crystal, space group, case, functional, remark, result, experiment
YFe3, R-3m, -, r2SCAN, -, largest atomic moment 2.69 μB; magnetisation 1.20 T; size of the spin polarisation at Fermi level 47 %; lead of parallel spins over the best other order 103 meV per magnetic atom, "ordered moment 1.77 μB (polycrystal, for Fe, 2 K, mean over Fe sites), saturation moment per atom 1.25 μB"
La5Ru2Zn, I4/mcm, -, r2SCAN, -, volume 27.8 Å³ per atom, -
trigonal AgScSe2(10-12)/cubic Li3Sb(111) interface, -, -, r2SCAN+rVV10 with HSE06 band edges, -, valence offset (film less substrate) -1.00 eV; conduction offset (film less substrate) -0.68 eV, -
La2Pt3AuSi4, P-4m2, -, HSE06, -, density of states within about 0.4 eV of the Fermi level 0.348 states/eV per atom, -
ZrRu3Ga2, "P-3m1, #164", -, r2SCAN, -, states at the Fermi level per eV per atom of its element (Zr 4d) 0.15; states at the Fermi level per eV per atom of its element (Ru 4d) 0.94; states at the Fermi level per eV per atom of its element (Ga 4s) 0.035; states at the Fermi level per eV per atom of its element (Ga 4p) 0.17, -
CrNiRhIr, "Pmm2, #25", -, r2SCAN, -, "electrons per atom (filled shells, Cr 3d) 5.0; band centre from the Fermi level (filled shells, Cr 3d) -2.40 eV; electrons per atom (filled shells, Ni 3d) 8.7; band centre from the Fermi level (filled shells, Ni 3d) -2.23 eV; electrons per atom (filled shells, Rh 4d) 8.3; band centre from the Fermi level (filled shells, Rh 4d) -3.04 eV", -
TaTe2, R-3m, -, r2SCAN+rVV10, -, exfoliation energy 23.5 meV/Å²; exfoliation energy 92 meV/atom; exfoliation energy from a better stacking 24.2 meV/Å²; layer states at Fermi level 0.48 per eV per atom; layer work function 4.50 eV, -
NaAu(SO4)2, "P2_1/c, #14", -, r2SCAN, -, field gradient Vzz (Na) -1.32 ×10²¹ V/m²; field gradient's asymmetry (Na) 0.87; quadrupole coupling size (Na) 3.33 MHz; highest NQR line (Na) 1.86 MHz; field gradient Vzz (S) -5.64 ×10²¹ V/m²; field gradient's asymmetry (S) 0.63, -
ScWN3, R3c, "(11-20) surface, ending in half a plane of N over half a plane of N and N, from the bulk band edges", HSE06, -, surface electron affinity 4.41 eV, -
RbAm2SbS8, "Cm, #8", -, r2SCAN+rVV10, -, net magnetic moment 0.83 μB per atom, -
Ba2SrS3, "P-3m1, #164", -, r2SCAN+rVV10, -, vibrational free energy (50 K) 26 meV/atom; vibrational free energy (100 K) 21 meV/atom; vibrational free energy (200 K) -1 meV/atom; vibrational free energy (298 K) -35 meV/atom; vibrational free energy (600 K) -181 meV/atom; vibrational free energy (1000 K) -434 meV/atom, -
behierite (TaBO4), -, "(1 0 1)-oriented surface, outermost layer BO, subsurface O, from the bulk band edges", r2SCAN, -, surface electron affinity 3.31 eV, -
Ca2AlVO6, P21/c, -, r2SCAN + SOC, -, valence spin splitting 0.00 meV; valence spin splitting coefficient α 0.00 eV Å; conduction spin splitting 0.00 meV; conduction spin splitting coefficient α 0.00 eV Å, -
Ta8Pt, Fmmm, -, r2SCAN, -, interband ε2 (0.5 eV) 124; interband ε2 (0.75 eV) 75; interband ε2 (1 eV) 52; interband ε2 (1.25 eV) 43; interband ε2 (1.5 eV) 35; interband ε2 (2 eV) 25, -
TiVMo2N4, P3m1, "Sn substituting for V, 1 in 4", r2SCAN+rVV10, "doubtful: the cells may differ in a second way, such as a distortion that only some of them made, so their differences needn't come from the stated change", density of states within about 0.4 eV of the Fermi level 0.412 states/eV per atom, -
EuCdPb(11-20) slab, "P6_3mc, #186", film thickness 10.0 Å, PBEsol, -, spin polarisation near the Fermi level 89.67 %; largest spin moment on one atom 6.910 μB, -